* Cu3MgNi2 (space group C2/m, monoclinic), Zn at the Cu position (ZnCu), on 1 of 18 sublattice sites: PBEsol lattice constant a 8.838 Å, lattice constant b 5.115 Å, lattice constant c 6.933 Å, mean distance from the doped site to its 12 nearest neighbours 2.582 Å, change in volume per atom 0.549 %
* AuWZr2 (space group P4/mmm, tetragonal): r²SCAN lattice constant a 3.403 Å, lattice constant c 6.670 Å, density 12.11 g/cm³, mean distance to the nearest neighbour 2.901 Å, mean distance from W to its 8 nearest neighbours 2.873 Å
* CrNi4 (space group I4/m, tetragonal): r²SCAN lattice constant a 5.521 Å, lattice constant c 3.440 Å, density 9.082 g/cm³, mean distance to the nearest neighbour 2.439 Å, mean distance from Cr to its 12 nearest neighbours 2.452 Å
* B-vanadium pentoxide, Si at the vanadium position (Si_V), on 1 of 8 sublattice sites: HSE06 lattice constant a 11.91 Å, lattice constant b 4.643 Å, lattice constant c 5.238 Å, mean distance from the doped site to its 3 nearest neighbours 1.757 Å, change in volume per atom -1.242 %
* La3Sn4Bi (space group I4/mcm), Sb substituting for Bi, 1 in 4: r²SCAN lattice constant a 8.773 Å, lattice constant c 12.63 Å, mean distance from the doped site to its 6 nearest neighbours 3.209 Å, change in volume per atom -0.343 %
* ordered AlP0.5Sb0.5 (space group Pmc2_1, orthorhombic): HSE06 lattice constant a 4.100 Å, lattice constant b 7.109 Å, lattice constant c 6.740 Å, density 3.495 g/cm³, mean distance to the nearest neighbour 2.451 Å
* HfZr2 (space group P6/mmm, hexagonal), (0001)-plane biaxial strain: -0.5%: r²SCAN lattice constant a 4.984 Å, lattice constant c 3.133 Å, density 8.894 g/cm³, mean distance to the nearest neighbour 2.963 Å, shortest distance from Zr to its first shell of neighbours 2.877 Å, longest distance from Zr to its first shell of neighbours 3.276 Å
* Cr4Mo2TaV (space group P-4m2, tetragonal): r²SCAN lattice constant a 4.238 Å, lattice constant c 5.999 Å, density 9.737 g/cm³, mean distance to the nearest neighbour 2.581 Å, mean distance from Cr to its 8 nearest neighbours 2.596 Å
* PZT 50/50 (space group Cm, monoclinic), (010)-plane biaxial strain: -3%: HSE06 lattice constant a 5.794 Å, lattice constant b 5.913 Å, lattice constant c 7.717 Å, density 8.159 g/cm³, mean distance to the nearest neighbour 1.992 Å, shortest distance from Ti to its first shell of neighbours 1.819 Å
* Sn3SeS5 (space group P3m1), +1.5% biaxial strain in the (0001) plane: r2SCAN+D3(BJ) lattice constant a 3.742 Å, lattice constant c 17.77 Å, density 4.586 g/cm³, mean distance to the nearest neighbour 2.604 Å, shortest distance from Se to its first shell of neighbours 2.684 Å, longest distance from Se to its first shell of neighbours 2.684 Å
* Mo3Rh5 (space group Amm2, orthorhombic), W at the Mo position (WMo) (site 3 of 3), on 1 of 12 sublattice sites: r²SCAN lattice constant a 4.373 Å, lattice constant b 5.457 Å, lattice constant c 9.552 Å, mean distance from the doped site to its 12 nearest neighbours 2.723 Å, change in volume per atom 0.057 %
* barium disilicate (space group Pnma, orthorhombic): RPBE lattice constant a 13.849 Å, lattice constant b 7.883 Å, lattice constant c 4.784 Å; vs measured: a = 13.538, b = 7.696, c = 4.636 Å (powder XRD, on the paper's own axes)
* AgAs5Ba8 (space group I-4, tetragonal): r²SCAN lattice constant a 10.07 Å, lattice constant c 9.981 Å
* InAlN2 (space group P3m1): r²SCAN lattice constant a 3.316 Å, lattice constant c 10.87 Å, density 5.447 g/cm³, mean distance to the nearest neighbour 1.970 Å, shortest distance from In to its first shell of neighbours 2.094 Å, longest distance from In to its first shell of neighbours 2.195 Å
* CoPt7 (space group I4/mmm, tetragonal): PBEsol (remark: not the ground state) lattice constant a 5.490 Å, lattice constant c 7.755 Å, density 20.24 g/cm³, mean distance to the nearest neighbour 2.743 Å, shortest distance from Pt to its first shell of neighbours 2.743 Å, longest distance from Pt to its first shell of neighbours 2.745 Å
* β-ruthenium tetraphosphide (space group P-1, triclinic): AM05 lattice constant a 4.687 Å, lattice constant b 7.120 Å, lattice constant c 7.493 Å, cell angle α 111.26 degrees, cell angle β 90.36 degrees, cell angle γ 100.37 degrees; vs measured: a = 4.713 Å (diffraction, on the paper's own axes)
* NiAl3 (space group Pmmm), -1.6% biaxial strain in the (010) plane: r²SCAN lattice constant a 2.721 Å, lattice constant b 3.677 Å, lattice constant c 5.394 Å, density 4.297 g/cm³, mean distance to the nearest neighbour 2.596 Å, shortest distance from Ni to its first shell of neighbours 2.615 Å; vs measured: unstrained NiAl3 (ε, Pnma): density = 3.95 g/cm³
* Pb3Zr5 (space group P6_3/mcm, hexagonal): revPBE+D3 lattice constant a 8.521 Å, lattice constant c 5.761 Å; vs measured: a = 8.529, c = 5.864 Å (D8_8)
* AlMg2Pd2 (space group Immm, orthorhombic), uniaxially strained by +1% along [001]: r²SCAN lattice constant a 4.006 Å, lattice constant b 5.535 Å, lattice constant c 7.859 Å, density 5.497 g/cm³, mean distance to the nearest neighbour 2.590 Å, shortest distance from Al to its first shell of neighbours 2.457 Å
* PdSbSr (space group P6_3/mmc, hexagonal): r²SCAN lattice constant a 4.526 Å, lattice constant c 9.290 Å, density 6.364 g/cm³, mean distance to the nearest neighbour 2.907 Å, shortest distance between two atoms 2.613 Å
* rhombohedral KIO3 (space group R3m): PBE+D3 lattice constant a 6.214 Å, lattice constant c 7.950 Å
* M-type lutetium tantalate, Zn at the Ta position (ZnTa), on 1 of 4 sublattice sites: r²SCAN lattice constant a 6.895 Å, lattice constant b 10.81 Å, lattice constant c 5.057 Å, mean distance from the doped site to its 4 nearest neighbours 1.970 Å, change in volume per atom 0.099 %
* CN4Nb2Ta3 (space group P3m1, trigonal): r²SCAN lattice constant a 2.963 Å, lattice constant c 14.37 Å, density 12.11 g/cm³, mean distance to the nearest neighbour 2.219 Å
* Ag2Cl4Zn (space group I-42m, tetragonal): PBEsol lattice constant a 5.964 Å, lattice constant c 10.44 Å, density 3.782 g/cm³, mean distance to the nearest neighbour 2.345 Å, mean distance from Ag to its 4 nearest neighbours 2.545 Å